Calculated properties

amorphous La₀.₅Ni₀.₄₄P₀.₀₆ alloy
functional: DFT (r2SCAN)
remark: a learned potential made the glass; this method failed its lab check
κ_total(100 K): 1.43 W/(m·K)
κ_total(150 K): 2.03 W/(m·K)
κ_total(200 K): 2.61 W/(m·K)
κ_total(250 K): 3.20 W/(m·K)
κ_total(400 K): 4.97 W/(m·K)
κ_total(500 K): 6.16 W/(m·K)

C₂SF₆ [P2₁/m]
functional: r²SCAN+rVV10
mass density: 2.41 g cm⁻³
E_hull (compound itself excluded from the hull): 551 meV atom⁻¹
cohesive energy: 3.79 eV/atom

CaC2-III [C2/m]
functional: DFT (r2SCAN)
V/N: 16.2 Å3/atom
observed: CaC2 (P-1): volume = 16.32 Å³/atom (diffraction)

Ce2RhIn8 [P4/mmm]
functional: DFT (r2SCAN)
average linear CTE at 100 K: 11.6 ×10⁻⁶ K⁻¹
average linear CTE at 200 K: 13.6 ×10⁻⁶ K⁻¹
average linear CTE at 300 K: 14.1 ×10⁻⁶ K⁻¹
average linear CTE at 400 K: 14.2 ×10⁻⁶ K⁻¹
average linear CTE at 500 K: 14.3 ×10⁻⁶ K⁻¹
average linear CTE at 700 K: 14.3 ×10⁻⁶ K⁻¹